Experimentally, Sr (Fm-3m) has a standard entropy of 55 J/(mol K) (298.15 K, evaluated compilation). Experimentally, Sr (fcc, Fm-3m) has a linear thermal expansion coefficient of 22.45 10⁻⁶/K (283 K) and a Grüneisen parameter of 1.1 (293 K). Experimentally, Sr (α (A1), Fm-3m) has a heat capacity of 25.15 J/(mol K) (298 K). Within PBEsol, Sr [Im-3m] is found to have an orientation-averaged linear thermal expansion coefficient αL(300 K) of 27.24 10⁻⁶/K, a Grüneisen constant γ at 300 K of 1.234, a Cp at 300 K of 26.33 J/(mol K) and a third-law entropy at 298.15 K of 54.93 J/(mol K).
PW [P-6m2] was studied in PBEsol, where its orientation-averaged linear thermal expansion coefficient αL(300 K) equals 5.019 10⁻⁶/K, its linear thermal expansion coefficient perpendicular to the c axis at 300 K equals 5.001 10⁻⁶/K, its linear thermal expansion coefficient parallel to the c axis at 300 K equals 5.055 10⁻⁶/K, its Grüneisen constant γ at 300 K equals 1.529, its Cp at 300 K equals 43.42 J/(mol K) and its third-law entropy at 298.15 K equals 47.80 J/(mol K).
AsGa4N3 [P-43m] was studied in PET-OMAD-S (machine-learned potential), where its orientation-averaged linear thermal expansion coefficient αL(300 K) equals 4.090 10⁻⁶/K, its Grüneisen constant γ at 300 K equals 0.675, its Cp at 300 K equals 161.68 J/(mol K) and its third-law entropy at 298.15 K equals 173.84 J/(mol K).
Experiment gives BP (zinc blende, F-43m) at ambient pressure a linear thermal expansion coefficient of 3.2 10⁻⁶/K (300 K, single-crystal XRD plus neutron powder diffraction). Experiment gives BP (zincblende, F-43m) at ambient pressure a heat capacity of 7.5 cal/(mol K) and a standard entropy of 26.8 J/(mol K) (298.15 K). zinc-blende BP (at 10 gigapascals) was studied in PBEsol, where its orientation-averaged linear thermal expansion coefficient αL(300 K) equals 2.053 10⁻⁶/K, its Grüneisen constant γ at 300 K equals 0.598, its Cp at 300 K equals 28.02 J/(mol K) and its third-law entropy at 298.15 K equals 18.988 J/(mol K).
HfTiNi2Sn2 [P-4m2] was studied in PET-OMAD-S (machine-learned potential), where its orientation-averaged linear thermal expansion coefficient αL(300 K) equals 9.669 10⁻⁶/K, its Grüneisen constant γ at 300 K equals 1.667, its Cp at 300 K equals 142.32 J/(mol K) and its third-law entropy at 298.15 K equals 189.96 J/(mol K).
In experiments on Pd (Fm-3m), the linear thermal expansion coefficient is 11.7 10⁻⁶/K (cold worked), the Grüneisen parameter is 2.23 (fcc, 298 K, from expansion, compressibility and heat capacity), the heat capacity is 26 J/(mol K) (298.15 K, evaluated compilation) and the standard entropy is 8.9 cal/(mol K) (298 K). Pd [Fm-3m] was studied in PBEsol, where its orientation-averaged linear thermal expansion coefficient αL(300 K) equals 10.39 10⁻⁶/K, its Grüneisen constant γ at 300 K equals 2.216, its Cp at 300 K equals 25.61 J/(mol K) and its third-law entropy at 298.15 K equals 36.08 J/(mol K).
Ru2SiTi [P4/mmm] was studied in PET-OMAD-S (machine-learned potential), where its orientation-averaged linear thermal expansion coefficient αL(300 K) equals 7.355 10⁻⁶/K, its Grüneisen constant γ at 300 K equals 1.901, its Cp at 300 K equals 89.76 J/(mol K) and its third-law entropy at 298.15 K equals 95.48 J/(mol K).
Experimentally, BrTl (CsCl type, Pm-3m) has a Grüneisen parameter of 2.762 (single crystal, 300 K, ultrasonic pulse). Experimentally, BrTl (Pm-3m) has a linear thermal expansion coefficient of 51 10⁻⁶/K (293 to 333 K), a heat capacity of 12.07 cal/(mol K) (298.15 K) and a standard entropy of 120.5 J/(mol K) (298.15 K). Within PBEsol, rock-salt BrTl [Fm-3m] is found to have an orientation-averaged linear thermal expansion coefficient αL(300 K) of 33.56 10⁻⁶/K, a Grüneisen constant γ at 300 K of 1.841, a Cp at 300 K of 52.30 J/(mol K) and a third-law entropy at 298.15 K of 121.18 J/(mol K).
Experimentally, ClNa (Fm-3m) has a linear thermal expansion coefficient of 40 10⁻⁶/K (halite, 273 to 373 K), a Grüneisen parameter of 1.63 (298 K, thermal expansion), a heat capacity of 50 J/(mol K) (polycrystal, press-forged) and a standard entropy of 72.13 J/(mol K) (halite, 298 K). halite (ClNa) was studied in PBEsol, where its orientation-averaged linear thermal expansion coefficient αL(300 K) equals 38.09 10⁻⁶/K, its Grüneisen constant γ at 300 K equals 1.650, its Cp at 300 K equals 50.54 J/(mol K) and its third-law entropy at 298.15 K equals 71.98 J/(mol K).
Experiment gives SnTe (Fm-3m) at ambient pressure a heat capacity of 12.422 cal/(mol K) (298 K) and a standard entropy of 98.7 J/(mol K) (298 K). Experiment gives SnTe (cubic, Fm-3m) at ambient pressure a linear thermal expansion coefficient of 21 10⁻⁶/K (270 K). Within PBEsol, rock-salt SnTe [Fm-3m] (at 6 GPa) is found to have an orientation-averaged linear thermal expansion coefficient αL(300 K) of 9.524 10⁻⁶/K, a Cp at 300 K of 49.48 J/(mol K) and a third-law entropy at 298.15 K of 91.50 J/(mol K).
In the lab, InP (F-43m) shows a linear thermal expansion coefficient of 4.5 10⁻⁶/K (zincblende, 298 K), a Grüneisen parameter of 0.6 (high-temperature value, thermal expansion), a heat capacity of 45.8 J/(mol K) and a standard entropy of 59.8 J/(mol K) (298 K). Within PBEsol, zinc-blende InP is found to have an orientation-averaged linear thermal expansion coefficient αL(300 K) of 4.467 10⁻⁶/K, a Grüneisen constant γ at 300 K of 0.605, a Cp at 300 K of 45.32 J/(mol K) and a third-law entropy at 298.15 K of 64.54 J/(mol K).
As measured, LaTe (Fm-3m) has a linear thermal expansion coefficient of 18 10⁻⁶/K (293 to 573 K, X-ray). Within PBEsol, rock-salt LaTe is found to have an orientation-averaged linear thermal expansion coefficient αL(300 K) of 10.97 10⁻⁶/K, a Grüneisen constant γ at 300 K of 1.624, a Cp at 300 K of 50.50 J/(mol K) and a third-law entropy at 298.15 K of 90.78 J/(mol K).